With r2SCAN, we obtain for HfU₄N₅ (I4/mmm) a magnetic moment per atom of 0.00 μB per atom.
Calculations on Os₂SrP₂ (I4/mmm) with r2SCAN yield a magnetic moment per atom of 0.00 μB per atom.
Calculations on TlAsSe₂ (R-3m) with r²SCAN+rVV10 yield a magnetic moment per atom of 0.00 μB per atom.
Calculations on Mg2HfC2 (P-3m1) with r²SCAN+rVV10 yield a magnetic moment per atom of 0.00 μB per atom.
Calculations on AlInBi₂Se₅ (R3m) with optB86b-vdW yield a magnetic moment per atom of 0.00 μB per atom.
Calculations on AuLiCs₂O₂ (Fmmm) with r2SCAN yield a magnetic moment per atom of 0.00 μB per atom.
With r2SCAN, we obtain for Y₄SiBi₃ (I4/mmm) a magnetic moment per atom of 0.00 μB per atom.
Calculations on potassium disilicate (K₂Si₂O₅) (Fdd2) with r²SCAN+rVV10 yield a magnetic moment per atom of 0.00 μB per atom.
Calculations on CaGe₂P₂ (R-3m) with r²SCAN+rVV10 yield a magnetic moment per atom of 0.00 μB per atom.
Calculations on Pb₃NiZr₅ (P6₃/mcm) with r2SCAN yield a magnetic moment per atom of 0.00 μB per atom.
Calculations on CaSbO2Cl (Pbcm) with r2SCAN yield a magnetic moment per atom of 0.00 μB per atom.
With r2SCAN, we obtain for Ta₃Ba₂Na₂O₁₀ (I4/mmm) a magnetic moment per atom of 0.00 μB per atom.
Calculations on ruthenium diphosphide (RuP₂) (Fm-3m) with r2SCAN yield a magnetic moment per atom of 0.00 μB per atom.
With r²SCAN+rVV10, we obtain for LaPaN2Se (Amm2) a magnetic moment per atom of 0.00 μB per atom.
With PBE, we obtain for InTiPd₂ (Fm-3m) a magnetic moment per atom of 0.00 μB per atom.
Calculations on Bi2Cl (Pnma) with HSEsol yield a magnetic moment per atom of 0.00 μB per atom.
With r²SCAN+rVV10, we obtain for SnZnNa₂S₄ (I-42m) a magnetic moment per atom of 0.00 μB per atom.
Calculations on YAgRb₂F₆ (I4/m) with r2SCAN yield a magnetic moment per atom of 0.00 μB per atom.
With PBE, we obtain for potassium plumbate (K₂PbO₃) (Cmc2₁) a magnetic moment per atom of 0.00 μB per atom.
Calculations on ZrNI (C2/c) with r²SCAN+rVV10 yield a magnetic moment per atom of 0.00 μB per atom.
Calculations on RbAuF6 (P42/mcm) with r2SCAN yield a magnetic moment per atom of 0.00 μB per atom.
With PBE, we obtain for orthorhombic chrome carbide a magnetic moment per atom of 0.00 μB per atom.
Calculations on Pd7Pt2Pb (Cmmm) with PBE yield a magnetic moment per atom of 0.00 μB per atom.
With r2SCAN, we obtain for RhCaSrH₅ (P4/nmm) a magnetic moment per atom of 0.00 μB per atom.
With r²SCANh, we obtain for cubic perovskite strontium ferrate(IV) (Pm-3m) a magnetic moment per atom of 0.80 μB per atom. Measurements on SrFeO3 (Pm-3m) find a saturation moment per atom of 0.7 μB (in a saturating field, 4 K, pulsed-field magnetization along [111]).
With r²SCAN+rVV10, we obtain for BeSbF₅ (P1) a magnetic moment per atom of 0.00 μB per atom.
Calculations on Sr2NH (R-3m) with r²SCAN+rVV10 yield a magnetic moment per atom of 0.00 μB per atom.
With r2SCAN, we obtain for Pd₂KSe₃ (P-3m1) a magnetic moment per atom of 0.00 μB per atom.
Calculations on Li2TiTe3 (C2/m) with r2SCAN yield a magnetic moment per atom of 0.00 μB per atom.
Calculations on TiCrO₄ (Cmmm) with r²SCAN+U yield a magnetic moment per atom of 0.33 μB per atom.
With r2SCAN, we obtain for MgCo5Al4 (C2/m) a magnetic moment per atom of 0.00 μB per atom.
Calculations on Ra2SbSe (C2/m) with r2SCAN yield a magnetic moment per atom of 0.00 μB per atom.